Simulation summary

wurtzite AlN / PBEsol / lowest optical phonon at the zone centre (negative if imaginary): 235.0 cm⁻¹ / mean lattice thermal conductivity at 300 K: 309.0 W/(m K) / lattice thermal conductivity across the c axis at 300 K: 319.3 W/(m K) / lattice thermal conductivity along the c axis at 300 K: 288.4 W/(m K) / mean lattice thermal conductivity at 300 K with a single isotope of each element: 309.4 W/(m K) [measured: thermal conductivity = 170 W/(m K) (packaging ceramic), thermal conductivity = 285 W/(m K) (295 K), thermal conductivity = 180 W/(m K) (wurtzite, ceramic)]
B1 Ga1 P2 in R3m, +3% biaxial strain in the (0001) plane / r2SCAN / lowest optical phonon at the zone centre (negative if imaginary): 133.4 cm⁻¹ / mean lattice thermal conductivity at 300 K: 26.75 W/(m K) / lattice thermal conductivity across the c axis at 300 K: 25.20 W/(m K) / lattice thermal conductivity along the c axis at 300 K: 29.84 W/(m K) / mean lattice thermal conductivity at 300 K with a single isotope of each element: 28.11 W/(m K)
Ba4Zn3AgGe4 in I-42m / PET-OMat-S (machine-learned potential) / lowest optical phonon at the zone centre (negative if imaginary): 41.58 cm⁻¹
Ga1 H5 K2 in P4/mmm, on the lattice of K2AlH5 / PBEsol / lowest optical phonon at the zone centre (negative if imaginary): 91.23 cm⁻¹
Hg5 Mg2 S7 in R3m, +4.5% shear strain between [0001] and [1-100] / PBEsol / lowest optical phonon at the zone centre (negative if imaginary): 14.96 cm⁻¹
B1 Te1 Ti2 in R$\bar{3}$m / PBEsol / lowest optical phonon at the zone centre (negative if imaginary): 144.2 cm⁻¹ / resistivity from phonons at 300 K (in the basal plane): 26.48 μΩ cm / resistivity from phonons at 300 K (along c): 122.2 μΩ cm / electron-phonon coupling constant λ: 0.476 / electrons' mean free path at 300 K: 3.869 nm
Ba2 Co1 O2 Se2 Zn1 in P3m1 / r2SCAN (remark: not the ground state) / lowest optical phonon at the zone centre (negative if imaginary): 49.82 cm⁻¹
Al1 Cu1 Ti2 in P4/mmm / MACE-MPA-0 (machine-learned potential) / lowest optical phonon at the zone centre (negative if imaginary): 151.5 cm⁻¹
C15 NbCr$_2$, +2.4% uniaxial strain along [110], other dimensions held / PET-OMat-S (machine-learned potential) / lowest optical phonon at the zone centre (negative if imaginary): 178.1 cm⁻¹
beta-MgAgSb in P4/nmm / PET-MAD-S 1.6 (machine-learned potential) / lowest optical phonon at the zone centre (negative if imaginary): 47.53 cm⁻¹
In1 La2 O1 Zr1 in P4/mmm / MACE-MPA-0 (machine-learned potential) / lowest optical phonon at the zone centre (negative if imaginary): 53.31 cm⁻¹
Mg2 O5 Zn3 in Cm / r2SCAN / lowest optical phonon at the zone centre (negative if imaginary): 108.7 cm⁻¹
Zr3Nb3Ir2 in Pmm2 / PBEsol / lowest optical phonon at the zone centre (negative if imaginary): 107.8 cm⁻¹
C1 Hf1 Sn1 Zr1 in P$\bar{3}$m1 / PBEsol / lowest optical phonon at the zone centre (negative if imaginary): 61.78 cm⁻¹ / resistivity from phonons at 300 K (along c): 30.00 μΩ cm
MgCu2SiS4 in Pmn21, -3.6% biaxial strain in the (010) plane, other dimensions held / r2SCAN / lowest optical phonon at the zone centre (negative if imaginary): 52.23 cm⁻¹ / mean electronic relative permittivity: 6.179 / long-wavelength refractive index (mean over directions): 2.486
Cu1 O6 V2 in P$\bar{1}$, +0.5% uniaxial strain along [001] / HSE06 / lowest optical phonon at the zone centre (negative if imaginary): 95.13 cm⁻¹